DFT results

1. ordered ZnGa0.5Al1.5 [C2/m]: r²SCAN incompressibility 84 GPa
2. Ru3Pt [P-6m2]: r²SCAN mean Bader charge on ruthenium atoms 0.09 e, mean Bader charge on platinum atoms -0.28 e
3. Sc3MgRu2 [P4/mmm]: r²SCAN unscreened plasma frequency 4.67 eV, Fermi velocity vF (rms) 5.21 ×10⁵ m/s, λ × ρ0 12.3 ×10⁻¹⁶ Ω m², lowest free-carrier plasma energy 4.53 eV, ωp,max 4.95 eV, resistivity × MFP along the best axis 11.5 ×10⁻¹⁶ Ω m²
4. Ni2GeP [Pbcm]: r²SCAN Ni 3d PDOS per atom integrated over occupied states 8.8, centroid of the occupied Ni 3d PDOS (EF = 0) -2.67 eV, Ge 4s PDOS per atom integrated over occupied states 1.6, centroid of the occupied Ge 4s PDOS (EF = 0) -8.99 eV, Ge 4p PDOS per atom integrated over occupied states 2.8, centroid of the occupied Ge 4p PDOS (EF = 0) -3.96 eV
5. P63mc ZnO(10-10) covered by P2/c InTaO4(010): r²SCAN+rVV10 separation work 1.93 J/m^2, shortest distance across the interface 1.97 angstrom, interface dipole potential -0.37 eV
6. LaMnF5 [C2/c]: r²SCAN+U and HSE06 wavenumber of the most intense infrared band 417 cm⁻¹, maximum IR mode intensity 700 km/mol, ΣI_IR 2117 km/mol, maximum polar-mode LO frequency ωLO 569 cm⁻¹
7. ordered K1.5Na0.5MoO4 [C2/c]: r²SCAN K/G 1.77, speed of longitudinal sound waves 4.10 km s⁻¹, shear-wave speed cs 2.33 km s⁻¹, average speed of sound 2.59 km s⁻¹, TD 300 K, κ_min 0.74 W m⁻¹ K⁻¹
8. Pnma GeSe(100) on F-43m InSb(110): r²SCAN+rVV10 with HSE06 band edges valence band offset Ev(GeSe) − Ev(InSb) -0.160 eV, conduction band offset Ec(GeSe) − Ec(InSb) 1.08 eV
9. NbWS2Te2 [P3m1]: rVV10 electronic DOS in a window of about ±0.2 eV centered on the Fermi energy 0.655 states/eV per atom, isotropic shear modulus μ (Hill approximation) 18.92 GPa, Young's modulus E in the Hill approximation 49.83 GPa, elastic tensor component C11 138.7 GPa, elastic tensor component C12 34.57 GPa, elastic tensor component C13 14.40 GPa
10. CdMnPa2O8 [C2]: r²SCAN ΔE_hull 106 meV/atom, E_coh 6.21 eV/atom, density 8.46 g/cm3, formation energy E_f calculated with spin–orbit coupling (SOC) -2.910 eV/atom
11. LiVO2 [C2/m]: HSE06 maximum absolute local magnetic moment on V (atomic-sphere integration) 1.50 μ_B
12. NaDySe2 [R-3m], missing Dy atom (VDy): r²SCAN+rVV10 with HSE06 band edges (remark: further charges may be stable) ZPL position for electron capture by a center of charge -2 1.42 eV, reorganisation energy λ for electron capture by a centre of charge -2 0.48 eV, mean phonon energy ħω for electron capture at q = -2 19 meV, HR factor S, lower limit (e⁻ capture, charge state -2) 25.0, classical activation energy for non-radiative electron capture by a centre of charge -2 0.47 eV, luminescence peak if a centre of charge -2 captures an electron radiatively 0.94 eV
13. Cu12GaAl3 [P4/mmm]: r²SCAN mean interband ε″ (800–2500 nm) 5.6
14. a-Si–Na–Ca–O (29.7 at.% Si, 4.3 at.% Na, 2.2 at.% Ca and 63.8 at.% O): r²SCAN+rVV10 (remark: a learned potential made the glass) high-frequency relative permittivity (ε∞) 2.24, zero-frequency dielectric constant 4.89
15. Sr2Sn(OH)8 [P21/c], 119Sn Mössbauer spectrum: r²SCAN isomer shift at Sn nuclei (CaSnO3 or SnO2 standard) 0.11 mm/s, Sn Mössbauer ΔEQ 0.38 mm/s, Vzz at the Sn nucleus -4.02 ×10²¹ V/m², quadrupole asymmetry parameter for tin 0.94
16. KLiTlGaF6 [F-43m]: r²SCAN ΔHf -2.86 eV/atom
17. baddeleyite (ZrO2), Sc–N defect pair (ScZr–NO): HSE06 metastable (2-/1-) CTL above the VBM 1.88 eV, metastable (2-/1-) CTL below the CBM 3.33 eV
18. WSe2 [P63/mmc]: r²SCAN+rVV10 exfoliation energy 22.8 meV Å⁻², energy per atom required to isolate a layer from the bulk 72 meV/atom, monolayer IP 5.35 eV, electron affinity (EA) of a single layer 3.65 eV
19. Mg3Au12In [P4/mmm]: r²SCAN Au–Au nearest-neighbor distance 2.89 angstrom, nearest-neighbour Mg–Au distance 2.89 angstrom, nearest-neighbour Au–In distance 2.92 angstrom
20. Na2CrSnBr6 [P1]: HSE06 maximum absolute local magnetic moment on Cr (atomic-sphere integration) 3.59 μ_B
21. SrCoGa5 [P4/mmm]: r²SCAN unscreened plasma frequency 4.49 eV, Fermi velocity vF (rms) 6.48 ×10⁵ m/s, λ × ρ0 16.7 ×10⁻¹⁶ Ω m², lowest free-carrier plasma energy 3.52 eV, ωp,max 4.90 eV, resistivity × MFP along the best axis 14.0 ×10⁻¹⁶ Ω m²
22. Ag5ZnGa8 [I-4]: r²SCAN imaginary part of the interband dielectric function at 3 eV 9.0, imaginary part of the interband dielectric function at 5 eV 3.3
23. UReB4 (110) [Pbam]: r²SCAN+rVV10 γ_surf 3.16 J/m^2
24. PdTe2 [Pa-3]: r²SCAN ħω_p (intraband, unscreened) 3.16 eV, lowest plasmon energy 5.70 eV, plasmonic figure of merit −ε′/ε″ at 633 nm 0.37, fraction of incident sunlight absorbed by an opaque specimen 39 %, T_vis of a 10 nm film 26 %, mean interband ε″ (800–2500 nm) 35 [expt.: PdTe2 (P-3m1): plasma energy 4.5 eV (roughly, in the basal plane, at a low temperature, from the optical conductivity's spectral weight, on a single crystal)]